{"formula": "rhombohedral AlCdSbTe", "sg": "R3m", "xc": "evGW0@r2SCAN", "calculated direct gap Eg,dir [eV]": 2.004}
{"formula": "orthorhombic BiF5N2", "sg": "Immm", "xc": "PBEsol0", "calculated direct gap Eg,dir [eV]": 5.377}
{"formula": "fluorite CaF2", "xc": "sX-LDA", "calculated direct gap Eg,dir [eV]": 9.630, "experimental value": "smallest direct gap 12.1 eV (far-UV reflectance)"}
{"formula": "trigonal MgS4Se2Zn5", "sg": "P3m1", "xc": "PBEsol", "calculated direct gap Eg,dir [eV]": 1.569}
{"formula": "InO", "sg": "I4/mmm", "case": "at 4 GPa", "xc": "HSE06", "calculated direct gap Eg,dir [eV]": 1.936}
{"formula": "trigonal BiCl6KMg", "sg": "P312", "case": "pressure: 3 GPa", "xc": "WC", "calculated direct gap Eg,dir [eV]": 3.973}
{"formula": "InGa2AlP4", "sg": "P3m1", "xc": "r2SCAN+D3(BJ)", "calculated direct gap Eg,dir [eV]": 1.465}
{"formula": "tetragonal ordered Hg0.5Zn0.5O", "sg": "I-42d", "case": "cell parameters taken from CdZnO2", "xc": "r2SCAN0+SOC", "calculated direct gap Eg,dir [eV]": 1.095}
{"formula": "orthorhombic CClF3", "sg": "Cmc2_1", "case": "pressure: 3 GPa", "xc": "LDA", "calculated direct gap Eg,dir [eV]": 6.633}
{"formula": "monoclinic Ba2PbS4Sr", "sg": "P2/m", "case": "cell parameters taken from Ba2SrPbSe4", "xc": "PBEsol", "calculated direct gap Eg,dir [eV]": 2.369}
{"formula": "rhombohedral Al5As3Ga2P4", "sg": "R3m", "xc": "r2SCANh", "calculated direct gap Eg,dir [eV]": 2.332}
{"formula": "Ba3SrGe2O6", "sg": "P-3m1", "case": "-1% biaxial strain in the (10-10) plane", "xc": "PBEsol", "calculated direct gap Eg,dir [eV]": 2.327}
{"formula": "monoclinic KLiO4Zn3", "sg": "Cm", "case": "biaxial ε∥ = +1.5%, (001) plane", "xc": "r2SCANh", "calculated direct gap Eg,dir [eV]": 3.021}
{"formula": "rhombohedral LiSScSe", "sg": "R3m", "xc": "HSE06", "calculated direct gap Eg,dir [eV]": 3.246}
{"formula": "LiNbOsSn", "sg": "F-43m", "xc": "HSE06", "calculated direct gap Eg,dir [eV]": 1.920}
{"formula": "cubic O2Th", "sg": "Fm-3m", "case": "pressure: 3 GPa", "xc": "SCAN", "calculated direct gap Eg,dir [eV]": 4.976, "experimental value": "O2Th (fluorite (cubic), Fm-3m) at ambient pressure: band gap 5.4 eV (single crystal, spectroscopic ellipsometry)"}